[DFT (r2SCAN)] YAgS2 in Imma: hole effective mass along [010] = 0.34 m_e, m*_h,a = 0.49 m_e, c-axis hole effective mass = 4.3 m_e
[PET-MAD-S 1.6+D3(BJ) (machine-learned potential)] Cu2TeCl6 in R-3: wavenumber of the lowest-lying optical phonon at the Brillouin zone centre (negative if imaginary) = 53.73 cm^-1
[DFT (PBEsol)] Ba7FeBi2O2 in I4/mmm (remark: doubtful): electronic DOS in a window of about ±0.4 eV centered on the Fermi energy = 0.762 states/eV per atom, spin polarization near E_F = -46.81 %
[r2SCAN+rVV10] C2H6AlCl3Te in Pbcm: atomic volume = 16.0 Å3/atom; vs experimental value: volume 16.57 Å³/atom (100 K, diffraction)
[DFT (r2SCAN)] Co25Si9 in P-3: magnetic moment per atom = 0.87 μB/atom
[DFT (r2SCAN)] La2Pt4SnSi3 in P-4m2: lanthanum 5d occupation number per atom = 2.2, normalized first moment of the occupied La 5d projected density of states about E_F = -2.92 eV, lanthanum 4f occupation number per atom = 0.2, normalized first moment of the occupied La 4f projected density of states about E_F = -2.36 eV, platinum 5d occupation number per atom = 8.9, normalized first moment of the occupied Pt 5d projected density of states about E_F = -4.08 eV
[r2SCAN+rVV10] Na(110) on MgO(110) (rock salt structure) (remark: this method failed a lab check: a work of adhesion's change between two substrates): ideal work of separation (W_sep) = 1.23 J m⁻², work of adhesion W_ad (at most 2γ_metal) = 0.53 J m⁻², Young contact angle θ_Y = 0 °
[r2SCAN+rVV10] MnSbSe2Br in Pnma: energy above hull (E_hull) = 0.0 meV/atom, atomization energy per atom = 3.34 eV per atom, theoretical density = 5.48 g/cm³, formation enthalpy with spin-orbit coupling = -0.707 eV per atom
[hybrid DFT (HSE06)] KTl2UI6 in R3: calculated minimum direct band gap = 3.04 eV
[DFT (r2SCAN)] BaCu3Ga in Imma: CIE L* = 80, a* (CIELAB colour) = 0.00, b* = 4, CIELAB chroma = 4
[r2SCAN+rVV10] C6H16Br4N2Pb in P21/c: in-plane effective electron mass m*_e,∥ = 0.34 m_e, n-type DOS effective mass = 1.1 m_e, effective density of states at the conduction band edge at 300 K = 2.7e+19 cm^-3, E_CB2 − E_CB1 = 0.31 eV, hole mass = 0.64 m_e, in-plane hole effective mass m*_h,∥ = 0.43 m_e
[r2SCAN+rVV10] Cs3NaTh2S6 in C2/m: energy separation between the two highest valence bands = 0.00 eV
[DFT (r2SCAN)] HgGa4As4S in R3m, at 600 K: lattice contribution to the thermal conductivity along a within one grain of size 100 nm = 3.2 W/(m K), b-axis κ_ph within one 100 nm crystallite = 3.2 W/(m K), c-axis lattice thermal conductivity of a single 100 nm grain = 0.64 W/(m K)
[DFT (r2SCAN)] AgF in P21/m: ħω_p = 0.37 eV, rms band velocity at the Fermi level = 1.69 ×10⁵ m/s, product of resistivity and mean free path = 748 ×10⁻¹⁶ Ω m², ħω_p,min = 0.31 eV, maximum plasma energy ħω_p = 0.41 eV, electrical resistivity times electron mean free path (ρ·λ) for transport along the best axis = 553 ×10⁻¹⁶ Ω m²
[HISS] Y2In2BN5 in R-3m: wavenumber of the lowest-lying optical phonon at the Brillouin zone centre (negative if imaginary) = -581.6 cm^-1
[DFT (r2SCAN)] Zn3Ti2N4 in P-4m2: ΔH_f = -0.90 eV per atom
[DFT (r2SCAN)] CoSi2/InAlAs2(110) Schottky contact: interfacial energy σ = 1.42 J m⁻²
[DFT (r2SCAN)] Sc3ZrC2Sb2 in P3m1: intensity reflection coefficient at 450 nm = 47 %, intensity reflection coefficient at 550 nm = 49 %, intensity reflection coefficient at 633 nm = 56 %, intensity reflection coefficient at 650 nm = 57 %
[PET-OMat-S+D3(BJ) (machine-learned potential)] Ba3Sr5Ti8O24 in P4/mmm, -1.5% (110) biaxial strain: energy relative to the unstrained structure = 6.381 meV/atom, ⟨σ_∥⟩ (tension positive) = -5.732 GPa
[r2SCAN+U] GaCr(BO3)2 in R-3, T/K = 300: wavenumber below which vibrational modes carry 50% of the heat current = 118 cm^-1, wavenumber below which vibrational modes carry 90% of the heat current = 281 cm^-1
[the study of a defect (r2SCAN, along one configuration coordinate)] GaAl3N4 in Pm, Fe on Al's site: full width at half height of the defect luminescence band at 300 K = 0.54 eV, total Huang-Rhys (HR) factor of the defect centre = 7.0
[DFT (r2SCAN)] Ta4NbMn5 in P4/mmm: ρλ along the worst axis = 19.5 ×10⁻¹⁶ Ω m²
[r2SCAN+rVV10] C4H2Ag2O4 in P21/c: m_e* at 11° from the ab-plane normal = 0.92 m_e, b-axis electron effective mass = 1.6 m_e, electron effective mass m_e* at 11° from a = 7.1 m_e
[DFT (r2SCAN)] Ca3Pt4Sn4 in I-43m: average Bader volume per Ca atom = 16.2 Å^3, average Bader volume per Pt atom = 29.4 Å^3, average Bader volume per Sn atom = 26.0 Å^3